{"compound": "C9H13ClCuN2O3", "space_group": "P2_1", "method": "r2SCAN+rVV10", "electron effective mass [m_e]": 8.50}
{"compound": "BaGa2O4", "space_group": "P6_322", "method": "r2SCAN", "electron mass m* in the basal (ab) plane [m_e]": 0.37, "electron effective mass along c [m_e]": 0.44}
{"compound": "In4Al2PAs5", "space_group": "P3m1", "method": "LDA", "remark": "doubtful: it includes the strain energy of another functional's geometry", "formation energy from the elements [eV atom⁻¹]": -0.27}
{"compound": "LiSbF6", "space_group": "R-3", "system": "fluorine-site oxygen (OF)", "method": "r2SCAN with HSE06 band edges", "(+/0) level relative to the valence band maximum [eV]": 1.99, "(+/0) level's depth below the conduction band minimum [eV]": 5.78, "(0/-) level relative to the valence band maximum [eV]": 5.09, "(0/-) level's depth below the conduction band minimum [eV]": 2.67}
{"compound": "BaPdAsO6", "space_group": "P312", "method": "PBEsol", "remark": "without LO-TO splitting", "maximum zone-center phonon frequency (no LO-TO splitting) [cm-1]": 663}
{"compound": "Ca2GaTaO6", "space_group": "P21/c", "system": "holes", "method": "r2SCAN + SOC", "remark": "The holes are so heavy that they may hop rather than move in bands, which the calculation assumes", "Seebeck coefficient S at T = 600 K and doping concentration 1e+18 cm⁻³ [uV/K]": 869, "Seebeck coefficient S at T = 600 K and doping concentration 1e+19 cm⁻³ [uV/K]": 671, "Seebeck coefficient S at T = 600 K and doping concentration 1e+20 cm⁻³ [uV/K]": 473, "Seebeck coefficient S at T = 600 K and doping concentration 1e+21 cm⁻³ [uV/K]": 279}
{"compound": "Ta3Nb4", "space_group": "I4/mmm", "system": "-1.6% biaxial strain parallel to (001)", "method": "r2SCAN", "softest optical mode frequency at q = 0 (negative if unstable) [cm-1]": 39.97}
{"compound": "brannerite-type MgV2O6", "space_group": "C2/m", "method": "r2SCAN+rVV10", "modulus of rigidity (G) [GPa]": 30.6, "elastic modulus [GPa]": 75.2, "lateral contraction ratio ν": 0.23, "theoretical density [g cm⁻³]": 3.33, "hydrostatic bulk modulus [GPa]": 28.0, "universal anisotropy index A^U": 6.0}
{"compound": "Pd7SiAl8", "space_group": "Fd-3m", "system": "far pair", "method": "HSE06", "DOS near EF (about ±0.4 eV) [states/eV per atom]": 0.216}
{"compound": "Ge/GaAs0.6875Sb0.3125 on In0.3125Al0.25Ga0.4375As(110)", "method": "HSE06 + SOC", "remark": "this method failed a lab check: barrier for electrons", "band offset CBM(GaAs0.6875Sb0.3125) − CBM(Ge) [eV]": 0.272}
{"compound": "BaHgSe2", "space_group": "Pmc2_1", "system": "selenium-site nitrogen (NSe), 2b position, fractional coordinates 0.5, 0.02, 0.28", "method": "r2SCAN+rVV10 with HSE06 band edges", "(2+/+) level relative to the valence band maximum [eV]": 0.36, "(2+/+) level's depth below the conduction band minimum [eV]": 1.21, "(+/0) level relative to the valence band maximum [eV]": 0.65, "(+/0) level's depth below the conduction band minimum [eV]": 0.91, "(0/-) level relative to the valence band maximum [eV]": 0.69, "(0/-) level's depth below the conduction band minimum [eV]": 0.88}
{"compound": "Cs2CeBr6", "space_group": "P-3m1", "system": "at the lattice parameters of Cs2CeCl6", "method": "HSE06", "computed smallest valence-to-conduction band gap at the same k-point [eV]": 2.761, "GH [GPa]": 9.17, "Hill Young's modulus EH [GPa]": 24.34, "elastic stiffness c11 [GPa]": 38.68, "elastic stiffness c12 [GPa]": 17.10, "elastic stiffness c13 [GPa]": 15.40}
{"compound": "InAl4P4As", "space_group": "R3m", "method": "vdW-DF-C09", "electron effective mass [m_e]": 0.33}
{"compound": "Cs2LiLuBi2", "space_group": "Ibam", "method": "r2SCAN+rVV10", "Cs 5p electron count per atom (filled states)": 6.0, "centroid of the occupied Cs 5p PDOS (E_VBM = 0) [eV]": -9.58, "Lu 5d electron count per atom (filled states)": 1.9, "Lu 4f electron count per atom (filled states)": 14, "centroid of the occupied Lu 4f PDOS (E_VBM = 0) [eV]": -5.13, "Bi 6s electron count per atom (filled states)": 1.7}
{"compound": "MgHfCu2", "space_group": "P4/mmm", "method": "r2SCAN", "CIE 1976 lightness": 77, "CIELAB a*": 6, "CIELAB b* (+ yellow, − blue)": 7, "CIELAB chroma C*": 10}
{"compound": "La3Mg3Ru2", "space_group": "C2/m", "method": "r2SCAN", "unscreened Drude plasma energy [eV]": 3.09, "minimum unscreened plasma energy over polarizations [eV]": 2.46, "lowest plasmon frequency [eV]": 12.94, "−ε′/ε″ (633 nm)": 0.07, "solar absorptance of an opaque sample [%]": 43, "T_vis of a 10 nm film [%]": 25}
{"compound": "Mg2NiTa2O8", "space_group": "C2/c", "method": "r2SCAN+U", "NN Ta–O separation [Å]": 1.83, "NN Mg–O separation [Å]": 1.97, "NN Ni–O separation [Å]": 2.05}
{"compound": "alpha-Ta2C", "space_group": "P-3m1", "method": "r2SCAN", "elastic stiffness constant C11 [GPa]": 494, "elastic stiffness constant C12 [GPa]": 173, "elastic stiffness constant C13 [GPa]": 148, "elastic stiffness constant C33 [GPa]": 531, "elastic stiffness constant C44 [GPa]": 135, "elastic stiffness constant C14 [GPa]": -45.5}
{"compound": "R-3m BaSiF6(11-20) on P-3m1 CaMg2Sb2(0001)", "method": "r2SCAN+rVV10", "work of separation per unit area [J m-2]": 0.46, "closest atomic contact across the interface [Å]": 2.04, "interface dipole potential step ΔV [eV]": -0.76}
{"compound": "R-3 MgPSe3(0001) on P-3m1 SrMg2N2(0001)", "method": "r2SCAN+rVV10 with HSE06 band edges", "band offset VBM(MgPSe3) − VBM(SrMg2N2) [eV]": -2.19, "band offset CBM(MgPSe3) − CBM(SrMg2N2) [eV]": -2.14}
{"compound": "PtSi(101) (Pnma) contact on KMgH3(110) (Pm-3m)", "method": "r2SCAN+rVV10 with HSE06 band edges", "remark": "this method failed a lab check: a barrier's change between two metals on one substrate", "Ec − EF at the interface [eV]": 1.52, "EF − Ev at the interface [eV]": 2.09}
{"compound": "Ba2Ca2Bi2O", "space_group": "I4/mmm", "system": "(001) surface, top layer Ba, then Bi, from the bulk band edges", "method": "HSE06", "CBM depth below vacuum [eV]": 2.05}
{"compound": "Pt5Au", "space_group": "P4/mmm", "system": "+2.4% biaxial strain parallel to (001)", "method": "LDA", "softest optical mode frequency at q = 0 (negative if unstable) [cm-1]": 58.18}
{"compound": "SrCaSi2P4", "space_group": "I-4", "method": "r2SCAN", "powder SHG coefficient [pm/V]": 20.7, "maximum SHG coefficient d for parallel pump and harmonic polarizations [pm/V]": 28.3, "Miller coefficient [pm/V]": 0.047}
{"compound": "CuInHfS3", "space_group": "P21/m", "method": "r2SCAN", "S 3p electron count per atom (filled states)": 4.7, "centroid of the occupied S 3p PDOS (E_VBM = 0) [eV]": -3.55}
{"compound": "Ra3TiS5", "space_group": "I4/mcm", "method": "HSE06", "computed smallest direct band-gap energy Eg,dir [eV]": 2.43, "computed E_gap with SO coupling [eV]": 2.44, "computed smallest same-k valence-to-conduction gap with SOC [eV]": 2.44}
{"compound": "K2CaOsO6", "space_group": "Fm-3m", "method": "r2SCAN+U", "bulk modulus B0 [GPa]": 91}
{"compound": "Na2CdGeS4", "space_group": "Pmn2_1", "method": "PBEsol", "E_onset (α = 10 μm⁻¹) [eV]": 3.233, "R at 589 nm [%]": 18.31, "n(589 nm)": 2.495, "n(193 nm)": 2.103, "optical extinction coefficient at a wavelength of 193 nm": 1.547}
{"compound": "Sr3CuGe2", "space_group": "Pnma", "system": "(201) surface", "method": "r2SCAN+rVV10", "surface energy σ [J m-2]": 0.77}
{"compound": "mayenite electride (Ca6Al7O16)", "method": "r2SCAN", "mean atomic volume [A^3/atom]": 14.9, "observed": "volume = 14.79 Å³/atom (diffraction)"}
{"compound": "BaPdTeO6", "space_group": "P312", "method": "HSE06", "computed smallest direct band-gap energy Eg,dir [eV]": 3.32, "computed E_gap with SO coupling [eV]": 3.27, "computed smallest same-k valence-to-conduction gap with SOC [eV]": 3.27}
{"compound": "TaPd6Cd", "space_group": "P4/mmm", "system": "(112) surface", "method": "r2SCAN", "surface energy σ [J m-2]": 1.67}